Compound  Symmetry  System  measured  Theory  Remark  Result
Y4ScPd5  P4/mmm  -  -  DFT-r2SCAN  -  interband contribution to ε_2 at 0.5 eV 13; interband contribution to ε_2 at 0.75 eV 5.5; interband contribution to ε_2 at 1 eV 6.0; interband contribution to ε_2 at 1.25 eV 12; interband contribution to ε_2 at 1.5 eV 13; interband contribution to ε_2 at 2 eV 7.1
ordered ZnGa0.25Al1.75  P-3m1  -  -  DFT-r2SCAN  -  3p orbital population per Al atom (occupied states) 2.4; Al 3p-band center vs. E_F (occupied states) -4.60 eV
amorphous Ga43Sn40Zn17 oxide  -  -  -  DFT-r2SCAN  a learned potential made the glass  zero-frequency dielectric constant 13.880
ordered Ga0.5Al2.5N2P  P3m1  substitutional As impurity at the P site (next to 4 Al), site fraction 1/8  -  MS1  doubtful: it includes the strain energy of another functional's geometry  energy of substitution 0.98 eV
MnGaGe  P4/nmm  magnetic moments reversed on every other (110) plane  MnGaGe (Cu2Sb type, P4/nmm): saturation moment per atom = 0.553 μB  DFT-PBEsol  -  magnetic moment 0.00 Bohr magnetons per atom
K2SrNb6Cl18(10-11) surface  R-3  Cl-terminated, with Sr beneath and, on the other side, Cl-terminated, with 2 Cl beneath  -  DFT-r2SCAN  -  mean E_surf 0.23 J/m2; average of the principal surface stresses (mean of both faces, tension positive) 0.0 N/m
BaAg3Te3  Immm  -  -  r²SCAN+rVV10  -  calculated density 6.69 g/cm^3; E_hull (compound itself excluded from the hull) 77 meV per atom; crystal binding energy relative to isolated atoms 3.35 eV/atom; N(E_F) 0.47 per eV per atom
Mg2MnSnO6  R3  -  -  r²SCAN+U  -  bulk modulus B 189 GPa
Ce2Si7  Cmmm  -  -  DFT-r2SCAN  -  5d orbital population per Ce atom (occupied states) 2.6; Ce 5d-band center vs. E_F (occupied states) -3.55 eV; 4f orbital population per Ce atom (occupied states) 1.2; Ce 4f-band center vs. E_F (occupied states) -0.69 eV; 3p orbital population per Si atom (occupied states) 2.6; Si 3p-band center vs. E_F (occupied states) -4.13 eV
Ba3BN3  P2_12_12_1  temperature: 900, bands: hse06, carriers: electrons, doping: 19  -  r²SCAN's bands fitted to HSE06's (with spin-orbit coupling)  -  electronic band gap used (HSE06 hybrid functional, spin-orbit effects included) 1.77 eV
ScInIrO6  P-31c  -  -  DFT-r2SCAN  -  computed electronic band gap 0.56 eV
BaSbF5  Pbcm  -  volume = 17.44 Å³/atom (diffraction)  r²SCAN+rVV10  -  average volume per atom 17.0 Å^3/atom
R-3m MgB9N(0001) on P42/mnm TiO2(101)  -  -  -  r²SCAN+rVV10 with HSE06 band edges  -  valence band step from TiO2 to MgB9N 1.98 eV; conduction band step from TiO2 to MgB9N 0.96 eV
LiCaYBr6  P-31c  substitutional Zr impurity at the Y site  -  r²SCAN+rVV10 with HSE06 band edges  -  (+1/0) thermodynamic transition level above the valence band edge 3.03 eV; (+1/0) thermodynamic transition level below the conduction band edge 2.18 eV; (0/-1) thermodynamic transition level above the valence band edge 4.36 eV; (0/-1) thermodynamic transition level below the conduction band edge 0.86 eV
HeSiO2  R-3c  -  -  r²SCAN shifted to the HSE06 gap  -  direct optical absorption onset E_onset at 1 μm⁻¹ 9.55 eV; computed E_onset − E_g 0.74 eV; direct optical absorption onset E_onset at 10 μm⁻¹ 10.35 eV; linear absorption coefficient (direct transitions, 589 nm) 0.00 per μm; photovoltaic efficiency limit of a 0.5 μm film from direct optical transitions 0.0 %
film of F-43m ZnTe (100) on P4/nmm BiOF (001)  -  -  -  r²SCAN+rVV10  -  interface separation energy 0.449 J/m2; shortest interfacial contact distance 2.06 angstrom; interfacial dipole 1.04 eV